DFT results

Task: estimate the DFT-r2SCAN result for K2CdZnF6 (Fm-3m).
Answer: net magnetization 0.00 μB per atom

Task: estimate the r²SCAN+rVV10 result for rhombohedral Y2BiSe (R-3m, #166).
Answer: ε″ (interband, 0.5 eV) 15, ε″ (interband, 0.75 eV) 7.2, ε″ (interband, 1 eV) 11, ε″ (interband, 1.25 eV) 7.6, ε″ (interband, 1.5 eV) 6.8 and ε″ (interband, 2 eV) 6.7

Task: estimate the DFT-r2SCAN result for hexagonal Ba2Sr3GaAl5 (P-6m2, #187).
Answer: elastic stiffness C11 60.4 GPa, elastic stiffness C12 22.2 GPa, elastic stiffness C13 19.1 GPa, elastic stiffness C33 57.6 GPa and elastic stiffness C44 14.6 GPa

Q: What does r²SCAN+rVV10 give for double perovskite cesium silver indium bromide?
A: The In–Br nearest-neighbor distance is 2.69 Å, the Ag–Br nearest-neighbor distance is 2.79 Å and the Cs–Br nearest-neighbor distance is 3.88 Å.

Q: What does DFT-r2SCAN give for monoclinic La2IrGa3 (Cm, #8)?
A: The unscreened free-carrier plasma energy ħω_p is 3.14 eV, the minimum unscreened ħω_p over polarizations is 2.36 eV, the lowest bulk plasmon energy is 13.49 eV, the localised surface plasmon Q factor (−ε_1/ε_2) for 633 nm light is 0.04, the total solar absorptance of an opaque surface is 42 % and the visible light transmittance of a 10 nm film is 25 %.

Q: What does DFT-r2SCAN give for hexagonal SrLaPd2P2 (P63/mmc, #194)?
A: The La NQCC (absolute value) is 25.5 MHz, the highest NQR transition frequency for La is 5.45 MHz, the zz component of the P electric-field-gradient tensor in its principal axis system is -4.25 ×10²¹ V/m² and the P-site field-gradient asymmetry parameter is 0.00.

Task: estimate the DFT-r2SCAN result for monoclinic Mg4Pd2Ga3 (C2/m, #12).
Answer: n(Pd 4d) per atom summed over filled states 9.4, band center ε_4d − E_F of occupied Pd states -3.83 eV, n(Ga 4s) per atom summed over filled states 1.4, band center ε_4s − E_F of occupied Ga states -6.56 eV, n(Ga 4p) per atom summed over filled states 2.9 and band center ε_4p − E_F of occupied Ga states -2.92 eV

Task: estimate the DFT-r2SCAN result for a monoclinic Y2PdSi2(20-1) slab (C2/m, #12) (Y-terminated, with Si, Y and Si beneath).
Answer: mean in-plane tensile surface stress 0.4 N/m

Q: What does r²SCAN+U give for tetragonal NiFeTeO6 (P42nm, #102)?
A: The root-mean-square displacement of Ni along one axis at 298 K is 0.058 Å, the root-mean-square displacement of Fe along one axis at 298 K is 0.064 Å, the root-mean-square displacement of Te along one axis at 298 K is 0.053 Å and the root-mean-square displacement of O along one axis at 298 K is 0.076 Å.

Q: What does GW (G₀W₀@r²SCAN) give for orthorhombic silica (Ibam, #72)?
A: The computed smallest direct gap is 9.80 eV, the quasiparticle renormalization factor Z at the VBM is 0.82 and the quasiparticle weight at the conduction band minimum is 0.88.
As measured, SiO2 (P42/mnm) has an optical gap of 8.75 eV (single crystal, 290 K, optical absorption threshold).

Task: estimate the r²SCAN+U result for monoclinic Mn3FeCr8O16 (Cm, #8).
Answer: electron effective mass along the b axis 1.1 m_e, electron effective mass along [101] 1.1 m_e and electron effective mass along [10−1] 1.2 m_e

Task: estimate the DFT-HSE06 result for Ti_Ta in tetragonal TaVRh6 (P4/mmm, #123) (1/4 substitution).
Answer: substitution energy -0.20 eV

Task: estimate the DFT-PBEsol result for tetragonal Ra3Bi4O12 (P4/mmm, #123).
Answer: shear modulus 52 GPa and Young's modulus (Y) 133 GPa

Task: estimate the DFT-HSE06 result for monoclinic Mg2NbN3 (P21/c, #14).
Answer: computed smallest direct gap 2.22 eV and computed E_g (with SOC) 2.22 eV

Task: estimate the DFT-r2SCAN result for orthorhombic TiRhPdCu (Pmmm, #47).
Answer: unscreened plasma frequency 2.74 eV, rms band velocity at the Fermi level 4.57 ×10⁵ m/s, resistivity–mean free path product (ρλ) 33.7 ×10⁻¹⁶ Ω m², minimum unscreened plasma frequency 2.43 eV, plasma frequency along the direction where it is highest 3.08 eV and figure of merit ρλ along the optimal transport axis 28.4 ×10⁻¹⁶ Ω m²

Task: estimate the HISS result for PbNbNO2 (I4cm).
Answer: direction-averaged hole mass m_h (harmonic mean) 0.406 m_e and max. Γ phonon freq. (computed cell) 972.5 cm^-1

Q: What does DFT-HSE06 give for In_i in triclinic In3AsSe6 (P-1, #2)?
A: The transition level ε(3+/+) measured from the VBM is 0.70 eV and the transition level ε(3+/+) measured down from the CBM is 0.72 eV.

Q: What does DFT-r2SCAN give for beta-hafnium?
A: The E_form is 0.21 eV per atom.

Task: estimate the HSE06 + SOC result for the Si–SiGe (53.125% Ge) heterointerface, pseudomorphic on Si0.75Ge0.25(110).
Answer: electron barrier from Si into Si0.46875Ge0.53125 0.232 eV, hole barrier from Si into Si0.46875Ge0.53125 -0.449 eV, computed band gap E_g of Si 1.05 eV and computed band gap E_g of Si0.46875Ge0.53125 0.836 eV

Task: estimate the DFT-PBEsol result for monoclinic ZnTeO4 (P2/c, #13) (under 12 GPa) (remark: without LO-TO splitting).
Answer: highest-frequency Γ mode without LO–TO splitting 810 cm^-1

Task: estimate the DFT-r2SCAN result for Zr2Ti2Co (C2/m).
Answer: ε″ (interband, 3 eV) 18 and ε″ (interband, 5 eV) 8.8

Q: What does r²SCAN+rVV10 give for melt-quenched amorphous Si0.45H0.28N0.27 (density 1.981 g/cm³) (remark: a learned potential made the glass; this method failed its lab check; its conductivities tend to be low)?
A: The AF thermal conductivity at 600 K is 0.675 W m⁻¹ K⁻¹.

Task: estimate the HSEsol result for tetragonal Sc2ZrTiAg8 (I4/mmm, #139).
Answer: cell volume per atom 17.8 Å^3/atom

Task: estimate the r²SCAN+U result for tetragonal Rb2FeSbF6 (I4/mmm, #139).
Answer: hull distance 215 meV per atom, ρ 4.12 g/cm^3 and energy of formation including the spin-orbit interaction -2.484 eV per atom

Q: What does r²SCAN+rVV10 give for monoclinic Ag2(SO4)F (C2, #5)?
A: The shear modulus is 23.3 GPa, the Young's modulus (Y) is 62.5 GPa, the ν is 0.34, the ρ is 5.50 g/cm^3, the bulk modulus is 60.9 GPa and the universal elastic anisotropy (A_U) is 1.4.

Task: estimate the DFT-r2SCAN result for hexagonal Zr3Fe2In3 (P-62m, #189).
Answer: ε′(633 nm) 1.2 and imaginary part of the dielectric function at 633 nm 20

Q: What does r²SCAN+rVV10 give for orthorhombic Y6BiSe4 (Cmcm, #63)?
A: The E_form is -1.70 eV per atom.

Q: What does r²SCAN with HSE06 band edges give for the RhSn2/diamond (111) interface (remark: this method failed its lab check)?
A: The Φ_Bn is 4.06 eV and the Φ_Bp is 1.24 eV.

Q: What does DFT-r2SCAN give for tetragonal ZnHfN2 (I41/amd, #141)?
A: The ρ is 10.01 g/cm^3, the mean nearest-neighbour distance is 2.179 Å, the lattice parameter a is 4.342 Å, the cell parameter along the c axis is 9.576 Å and the mean Zn-site bond distance (CN = 6) is 2.315 Å.

Task: estimate the DFT-r2SCAN result for Co3FeS8 (R-3).
Answer: density of states at the Fermi level 0.30 per eV per atom

Task: estimate the r²SCAN+U result for rhombohedral Ni3Fe2V(PO4)6 (R3, #146).
Answer: E_form -2.05 eV per atom

Q: What does DFT-PBEsol give for orthorhombic CrRh (Pmma, #51)?
A: The E_form is -0.10 eV per atom.